We ran DFT (PBEsol) on MgTe2 (magnesium ditelluride) (Pnnm) (remark: without LO-TO splitting) and found that its highest-frequency Γ mode without LO–TO splitting is 231 1/cm.
We ran DFT (r2SCAN) on RbSrIrH6 (F-43m) and found that its convex hull distance ΔE_hull is 0.0 meV/atom, its crystal binding energy relative to isolated atoms is 3.23 eV/atom, its mass per unit volume is 4.96 g/cm^3 and its ΔEf with SOC is -0.596 eV/atom.
We ran r2SCAN with HSE06 band edges on a H interstitial defect in Li4WO5 (P-1) (in the growth that favours it most) (remark: further charges may be stable) and found that its formation energy with the Fermi level at midgap is 0.32 eV.
We ran hybrid DFT (HSE06) on LiTiRhSn (F-43m) (on the lattice of LiZrRhSn) and found that its computed smallest direct gap is 1.958 eV and its direction-averaged hole mass mh (harmonic mean) is 0.817 m0.
We ran optB88-vdW on LiLa2RuO6 (C2/m) and found that its maximum atom-resolved spin moment is 1.899 μB. When LiLa2RuO6 (P21/c) is measured, the ordered moment is 2.2 μB (for Ru, give or take 0.2, by neutron diffraction).
We ran HSEsol on SrSbAsO6 (P-31c) and found that its lowest photon energy hν with α ≥ 10 μm⁻¹ is 5.837 eV, its optical reflectivity at a wavelength of 589 nm is 8.021 %, its n at 589 nm is 1.790, its extinction coefficient κ (λ = 589 nm) is 0.000, its n at 193 nm is 2.156 and its extinction coefficient κ (λ = 193 nm) is 0.333.
We ran hybrid DFT (HSE06) on KAmGeS4 (P2_1) and found that its computed Eg is 2.01 eV.
We ran DFT (r2SCAN) on CsK2(O2)3 (P6/mmm) and found that its ΔEf is -0.90 eV/atom.
We ran DFT (PBEsol) on a neutral vacancy on the In sublattice in Cs2InF5 (P4/mmm) (32-atom cell) and found that its total magnetic moment per cell is 3 μB and its maximum atom-resolved spin moment is 0.514 μB.
We ran hybrid DFT (HSE06) on Pb4Ti2Ta2O13 (Imm2) and found that its computed Eg is 2.57 eV.
We ran DFT (r2SCAN) on SrMg2CrN4 (Pmn2_1) (remark: signs depend on the cell's orientation) and found that its piezoelectric charge coefficient d15 is 1.2 pC/N, its piezoelectric charge coefficient d24 is 23.1 pC/N, its piezoelectric charge coefficient d31 is 8.6 pC/N, its piezoelectric charge coefficient d32 is -4.0 pC/N and its piezoelectric charge coefficient d33 is -6.2 pC/N.
When Li3Ga3Te2S4 (I-42d) is calculated with DFT (r2SCAN), the computed Eg is 2.84 eV.
When GaAl4As5 (I-4m2) is calculated with mBJ (remark: doubtful), the electron band mass is 0.38 m0.
We ran hybrid DFT (HSE06) on Y2PdAg (P4/mmm) (+2% biaxial strain in the (110) plane) and found that its lowest zone-centre optic mode frequency (negative when imaginary) is 70.72 1/cm.
When ScZr2Mn (I4/mmm) is calculated with r2SCAN + SOC, the magnetic anisotropy constant K is 0.57 MJ/m³ and the magneto-crystalline anisotropy energy E_MCA is 0.30 meV per magnetic atom.
We ran DFT (r2SCAN) on In2Ti2Al3Sb7 (R3m) and found that its mass per unit volume is 4.986 g/cm^3, its nearest-neighbor distance averaged over all atoms is 2.722 Å, its lattice parameter a is 4.520 Å, its unit-cell parameter c is 71.08 Å and its average distance from the Ti site to its 4 nearest neighbors is 2.781 Å.